crystal; space group; case; theory; remark; result; experimental value
Ba5YTe6; C2/m, #12; -; r2SCAN+rVV10; -; "closest Y–Te contact distance 3.18 Å; closest Ba–Te contact distance 3.42 Å"; -
Sr3Co4Si4; I-43m, #217; -; r²SCAN; -; maximum spin moment within an atomic sphere 0.92 Bohr magnetons; -
VMnPd14; P4/mmm, #123; -; r²SCAN; -; "plasma frequency 4.27 eV; root-mean-square Fermi velocity 3.22 ×10⁵ m/s; resistivity–mean free path product (ρλ) 11.2 ×10⁻¹⁶ Ω m²; minimum plasma energy ħω_p 3.79 eV; plasma frequency along the direction where it is highest 4.50 eV; resistivity–mean free path product along the best axis 10.1 ×10⁻¹⁶ Ω m²"; -
HfZrNiRh; F-43m, #216; -; r²SCAN; -; "plasma frequency 5.61 eV; root-mean-square Fermi velocity 4.86 ×10⁵ m/s; resistivity–mean free path product (ρλ) 7.75 ×10⁻¹⁶ Ω m²"; -
SrRh6SiAs3; P-6m2, #187; -; r²SCAN; -; "number of electrons in occupied 4d states per Rh atom 8.4; band center ε_4d − EF of occupied Rh states -2.95 eV; number of electrons in occupied 3p states per Si atom 2.7; band center ε_3p − EF of occupied Si states -4.79 eV; number of electrons in occupied 4s states per As atom 1.6; band center ε_4s − EF of occupied As states -12.16 eV"; -
CeHf3O8; P1, #1; -; r²SCAN; -; specific heat at constant volume at 298 K 0.289 J g⁻¹ K⁻¹; -
Mn2FeB2; Cmmm; -; r²SCAN; -; "elastic stiffness constant C44 131 GPa; elastic stiffness constant C55 184 GPa; elastic stiffness constant C66 146 GPa"; -
SrLaY2Ru; P4/mmm, #123; -; r²SCAN; -; density of states at the Fermi energy 0.71 per eV per atom; -
Heusler Ni2MnSn; Fm-3m; on the r2SCAN structure; RPA; from α-Mn and white Sn; enthalpy of formation -0.26 eV/atom; formation enthalpy = -118.8 kJ/mol (298 K, direct reaction calorimetry)
V5WMo2; Pbam, #55; -; r²SCAN; -; cell volume per atom 14.2 Å^3/atom; -
Gd3NbO7; P-1, #2; at 300 K; r²SCAN; -; "phonon thermal conductivity in the a direction inside one 100 nm grain 1.8 W/(m·K); intragrain lattice thermal conductivity along b for a grain size of 100 nm 1.9 W/(m·K); c-axis lattice thermal conductivity of a single 100 nm grain 2.2 W/(m·K)"; -
BiI2Cl; C2/m, #12; -; r2SCAN+rVV10; -; "energy above the convex hull 26 meV atom⁻¹; crystal binding energy relative to isolated atoms 2.42 eV/atom; density 5.14 g/cm³; SOC-corrected formation energy -0.640 eV/atom"; -
MgScHfFe; P4mm, #99; neutral hafnium self-interstitial (Hf_{i}), 32-atom cell; r²SCAN; -; maximum displacement of a host atom from its unrelaxed position 2.942 Å; -
C15H15MnN5O4; P-1, #2; -; r2SCAN+rVV10; -; "energy above the convex hull 192 meV atom⁻¹; crystal binding energy relative to isolated atoms 5.02 eV/atom; density 1.70 g/cm³"; -
SrLaGaO4; I4mm, #107; lithium atom occupying a strontium lattice site (LiSr); r2SCAN with HSE06 band edges; -; photoluminescence linewidth at room temperature for recombination of a conduction-band electron with the defect in charge state 0 0.63 eV; -
LaIrPO; P4/nmm, #129; -; r²SCAN; -; "density 9.05 g/cm³; energy above the lowest-energy combination of other phases -61 meV atom⁻¹; crystal binding energy relative to isolated atoms 6.50 eV/atom; density of states at the Fermi energy 0.26 per eV per atom"; -
ScAs(100) [Fm-3m] on Mg2NF(001) [I4_1/amd]; -; -; r2SCAN+rVV10; -; "shortest film–substrate distance 2.15 Å; interface dipole 1.03 eV"; -
(0001)-oriented La2Cu2GeSi surface; P-6m2, #187; La-terminated, with CuSi beneath and, on the other side, CuGe-terminated, with La beneath; r²SCAN; -; "averaged surface energy E_surf 1.60 J m⁻²; mean surface stress (fxx + fyy)/2 (tension positive) 2.1 N/m"; -
Ho2Cu(SO4)2(TeO3)2; P-1, #2; -; r2SCAN and HSE06; -; "electronic contribution to the dielectric constant 3.32; ionic contribution to the dielectric constant 5.93; optical index n 1.82; birefringence Δn 0.116; optical reflectivity at photon energies below Eg 0.085; electronic part of the polarisability (αel) 28.8 Å³ per formula unit"; -
non-crystalline O66.67Ge33.33; -; tantalum atom occupying a germanium site (TaGe), mean over sites; HSE06; "this method failed its lab check; a learned potential made the glass; only 2 of 6 sites gave a value"; U_eff (q = 0) -0.67 eV; -
Pt3AgZn6; P2_1/m, #11; -; r²SCAN; -; cell volume per atom 14.4 Å^3/atom; -
W2CoIr5; Amm2; -; r²SCAN; -; enthalpy of formation -0.30 eV/atom; -
NaCd2Cl5; Cmcm, #63; -; r2SCAN+rVV10; -; effective mass of electrons 0.46 m_0; -
Y3As2Bi; P-3m1, #164; -1.6% biaxial strain in the (0001) plane; r²SCAN; -; "unit cell dimension a 4.140 Å; unit-cell edge length c 10.62 Å; density 6.586 g/cm³; mean nearest-neighbour (NN) spacing 2.936 Å; distance from bismuth to the closest atom in its first coordination shell 3.116 Å; first-shell Bi bond distance (max.) 3.116 Å"; -